Simulation summary

With r2SCAN+rVV10 shifted to the HSE06 gap, we obtain for AgPb₂Cl₅ (space group C2/c) a refractive index at 589 nm (along b) of 2.17, a refractive index at 589 nm (at 30° from a) of 2.21 and a refractive index at 589 nm (at 24° from c) of 2.24.
When SiC (6-layer polytype, P63mc) is measured, the refractive index is 2.65 (at 589.3 nm, in the basal plane). When SiC (moissanite, P63mc) is measured, the refractive index is 2.654 (single crystal, at 755 nm, along c). Calculations on 36H-SiC with r2SCAN shifted to the HSE06 gap yield a refractive index at 589 nm (across c) of 2.56 and a refractive index at 589 nm (along c) of 2.60.
Calculations on Cs₂GeI₄ (space group I4/mmm) with r2SCAN+rVV10 shifted to the HSE06 gap yield a refractive index at 589 nm (across c) of 2.95 and a refractive index at 589 nm (along c) of 2.28.
Calculations on NaHgPO₄ (space group Cmcm) with r2SCAN shifted to the HSE06 gap yield a refractive index at 589 nm (along a) of 1.73, a refractive index at 589 nm (along b) of 1.81 and a refractive index at 589 nm (along c) of 1.94.
As measured, BaZnF4 (Cmc21) has a refractive index of 1.5144 (at 589 nm, middle principal value) and a refractive index of 1.517 (at 530 nm, along c). With r2SCAN shifted to the HSE06 gap, we obtain for BaZnF₄ (space group Cmc2₁) a refractive index at 589 nm (along a) of 1.54, a refractive index at 589 nm (along b) of 1.52 and a refractive index at 589 nm (along c) of 1.53.
Calculations on AgV₂(PO₄)(P₂O₇) (space group C2/c) with r2SCAN+U shifted to the HSE06 gap yield a refractive index at 589 nm (at 13° from a) of 1.78, a refractive index at 589 nm (along b) of 1.84 and a refractive index at 589 nm (at 11° from c) of 1.90.
With r2SCAN+rVV10 shifted to the HSE06 gap, we obtain for C30H32N2O8 (space group P-1) a refractive index at 589 nm (at 8° from a) of 1.59, a refractive index at 589 nm (at 9° from b) of 1.90 and a refractive index at 589 nm (at 34° from c) of 2.17.
Calculations on SrZrO₃ (space group C2/m) with r2SCAN shifted to the HSE06 gap yield a refractive index at 589 nm (along b) of 1.92, a refractive index at 589 nm (at 37° from c) of 1.92 and a refractive index at 589 nm (at 30° from a) of 1.97.
Calculations on BaCaCuF₇ (space group P2₁/c) with r2SCAN shifted to the HSE06 gap yield a refractive index at 589 nm (at 18° from a) of 1.61, a refractive index at 589 nm (along b) of 1.63 and a refractive index at 589 nm (at 21° from c) of 1.65.
Calculations on AgCuIn₂S₄ (space group I4̄2m) with r2SCAN shifted to the HSE06 gap yield a refractive index at 589 nm (across c) of 2.63 and a refractive index at 589 nm (along c) of 2.82.
With r2SCAN shifted to the HSE06 gap, we obtain for CaYCuS3 (space group Pnma) a refractive index at 589 nm (along a) of 2.51, a refractive index at 589 nm (along b) of 2.61 and a refractive index at 589 nm (along c) of 2.63.
Calculations on Ac₂ScCrO₆ (space group P2₁/c) with r2SCAN+U shifted to the HSE06 gap yield a refractive index at 589 nm (nearly perpendicular to the ab plane) of 2.12, a refractive index at 589 nm (nearly perpendicular to the ac plane) of 2.12 and a refractive index at 589 nm (at 4° from a) of 2.14.